CsHgN3O6 (space group R3), -4.5% biaxial strain in the (0001) plane
functional: rSCAN
calculated smallest direct gap: 2.560 eV

KNaO (space group #64)
functional: Hartree-Fock
calculated smallest direct gap: 9.552 eV

Ba3V2O8 (space group R-3m), -1% uniaxial strain along [1-100]
functional: HSE
calculated smallest direct gap: 5.518 eV
median energy of optical transitions: 9.393 eV
observed: unstrained Ba3V2O8 (rhombohedral, R-3m): optical gap = 4.0 eV (fundamental absorption boundary, optical absorption)

HgCd4STe4 (space group #160), +0.8% (0001) biaxial strain
functional: r2SCANh
calculated smallest direct gap: 0.791 eV

AgHSe (space group Aem2), +3% biaxial strain in the (100) plane, other dimensions held
functional: HSE06+D3(BJ)
remark: doubtful: it relaxed to a cell whose proportions differ from the given one's by over 8%
calculated smallest direct gap: 2.784 eV
strain energy: 3.510 meV atom⁻¹
direction-averaged in-plane stress σip (positive for tension): 0.863 GPa

InAl2P3 (space group #119)
functional: DD-r2SCANH
calculated smallest direct gap: 2.709 eV

Sr2SeTe (space group R-3m)
functional: LDA
calculated smallest direct gap: 2.185 eV

C34H42N6NiS4 (space group #2), at 0.5 gigapascals
functional: r2SCAN+D3(BJ)
calculated smallest direct gap: 0.630 eV

SnBeSeTe (space group #186)
functional: HSE
calculated smallest direct gap: 2.385 eV
hole effective mass mh* harmonically averaged over directions: 0.346 m₀

NaAlHfO4 (space group #82), with the lattice vectors of NaAlVO4
functional: GGA-PBEsol
calculated smallest direct gap: 4.533 eV

Se(1 1 1) surface (space group #221), t_film = 9.7 Å
functional: HSE
calculated smallest direct gap: 0.994 eV
observed: bulk Se (P3221): smallest direct gap = 1.95 eV (at an unstated temperature)

Li4SrSb2 (space group #166)
functional: r2SCANh
calculated smallest direct gap: 2.384 eV

K2O (space group R-3m)
functional: LDA
remark: doubtful: it relaxed to a cell whose proportions differ from the given one's by over 8%
calculated smallest direct gap: 1.586 eV

Cu2HgSiSeS2Te (space group Cm)
functional: HSE
calculated smallest direct gap: 1.276 eV

CaCd2ZnTe4 (space group #82)
functional: r2SCAN+D3(BJ)
calculated smallest direct gap: 1.688 eV

Ba2TiSnO6 (space group #225), -2.25% (001) biaxial strain
functional: GGA-PBEsol
calculated smallest direct gap: 3.213 eV

KNa2Sb (space group #225), +0.8% (001) biaxial strain
functional: HSE06@PBE
calculated smallest direct gap: 1.389 eV
observed: unstrained KNa2Sb (Fm-3m): band gap = 1.0 eV

K2SnBr4(1 0 0) surface (space group #12), t_film = 6.2 Å
functional: optB88-vdW
calculated smallest direct gap: 3.104 eV

Mg5S3Se2 (space group #119)
functional: r2SCAN+D3(BJ)
calculated smallest direct gap: 3.577 eV

In2Al2N3As (space group #5)
functional: evGW@r2SCAN
calculated smallest direct gap: 0.857 eV

PbSiO3 (space group Pmmn), on the lattice of PbCO3
functional: LMBJ
calculated smallest direct gap: 4.649 eV

RbAlS2 (space group #40)
functional: LDA
calculated smallest direct gap: 3.258 eV

In2BP2As (space group #8)
functional: N12-SX
calculated smallest direct gap: 1.051 eV

C10H12N2O8S2 (space group #2), at 2 gigapascals
functional: HSE06+D3(BJ)
calculated smallest direct gap: 5.054 eV